With HSE06+SOC, we obtain for CB electrons in SnAg2TeS2 (Cmc2_1) a S (300 K, doping 1e+18 cm⁻³) of -248 uV/K, a S (300 K, doping 1e+19 cm⁻³) of -92 uV/K and a S (300 K, doping 1e+20 cm⁻³) of -26 uV/K. Calculations on LiFe2IO6 (R3) with DFT (r2SCAN) yield a heat of formation of -1.25 eV/atom. Calculations on Ga3Y4Ag (P4/mmm) with DFT (PBEsol) yield an elastic constant C33 of 103.7 GPa, an elastic constant C44 of 52.57 GPa, a VRH Poisson's ratio of 0.284, a polycrystalline P-wave velocity of 4.438 km s⁻¹, a v_t (polycrystal) of 2.439 km s⁻¹ and a Debye temperature (elastic) of 287.5 K. Calculations on marcasite-type chromium diantimonide with rev-vdW-DF2 yield a cell parameter a of 6.011 Å, a unit-cell parameter b of 6.871 Å and a lattice parameter c of 3.300 Å. As measured, CrSb2 (Pnnm) has a = 6.034, b = 6.866, c = 3.266 Å (polycrystal, X-ray diffraction, on the paper's own axes). With r²SCAN+rVV10, we obtain for AgMn2InSe4 (I-42m) a conduction-band effective mass of 0.26 m_0. With hybrid DFT (HSE06), we obtain for silicon dioxide (R-3) an electronic dielectric constant of 1.91, a refractive index n of 1.38, an optical birefringence of 0.010, a below-bandgap Fresnel reflectance of 0.026 and an electronic dipole polarizability of 2.97 Å³ per formula unit. In the lab, SiO2 (amorphous) shows an electronic permittivity of 2.13. In the lab, SiO2 (quartz, P3121) shows a refractive index of 1.544 (at 589 nm, birefringent) and a size of the birefringence of 0.009 (amethyst quartz). Calculations on the (10-10) surface of Ga3Ni4Mg (R-3m) (4.7 Å thin film) with DFT-LDA (remark: doubtful: the cells may differ in a second way, such as a distortion that only some of them made, so their differences needn't come from the stated change) yield an electronic density of states near the Fermi level (within about 0.2 eV) of 0.610 states/eV per atom. Calculations on BiIn3Te4 (I4/mmm) with PET-OMat-S (machine-learned potential) yield a lowest optical phonon frequency at Γ (imaginary shown as negative) of 11.07 cm⁻¹. With DFT (r2SCAN), we obtain for Ga2PdRh (C2/m) a Drude plasma frequency of 4.63 eV, an RMS Fermi velocity of 6.02 ×10⁵ m/s, a product of electrical resistivity ρ and carrier mean free path λ of 15.0 ×10⁻¹⁶ Ω m², a lowest Drude plasma frequency of 3.80 eV, a highest plasma frequency ω_p in any direction of 5.41 eV and a ρλ along the most favorable axis of 10.5 ×10⁻¹⁶ Ω m². Calculations on ZnHg3MgTe5 (R3m) (pressure: 1.5 GPa) with DFT (r2SCAN) yield a cell parameter a of 4.512 Å, a lattice parameter c of 55.53 Å, a D_calc of 6.766 g/cm³, a mean nearest-neighbour distance of 2.748 Å, a distance from zinc to the closest atom in its first coordination shell of 2.639 Å and a maximum distance from Zn to its first-shell neighbors of 2.710 Å. With DFT (r2SCAN), we obtain for HfTiN (C2/m) a R(450 nm) of 42 %, a R(550 nm) of 44 %, a R(633 nm) of 47 % and a R(650 nm) of 47 %. With DFT (r2SCAN), we obtain for Nb3HfC2N2 (Pmmm) a heat of formation of -1.06 eV/atom. With DFT (r2SCAN), we obtain for Au5MgAs (P4/mmm) a calculated bandgap of 0.00 eV. Calculations on CB electrons in AlCa6N5 (P6_3/mcm) with r²SCAN+SOC (remark: The undoped crystal's own electrons and holes change the coefficient by 10 μV/K or more up to 10¹⁸ per cm³ at 900 K, and the second set's often at heavier doping and lower temperature too. Those values hang on the gap, and on giving electrons and holes the same relaxation time. r2SCAN usually makes a gap too narrow) yield a S (900 K, doping 1e+18 cm⁻³) of -480 uV/K, a S (900 K, doping 1e+19 cm⁻³) of -326 uV/K and a S (900 K, doping 1e+20 cm⁻³) of -151 uV/K. Calculations on the (1 0 0) surface of SrCo3P4O14 (P2_1/c) (outermost layer O (out of PO), subsurface half a layer of Sr, P (out of PO) and O) with r²SCAN+U yield an E_surf of 0.79 J m⁻². With DFT (PBEsol), we obtain for Cu4NbMg (F-43m) an electronic density of states near the Fermi level (within about 0.2 eV) of 0.814 states/eV per atom.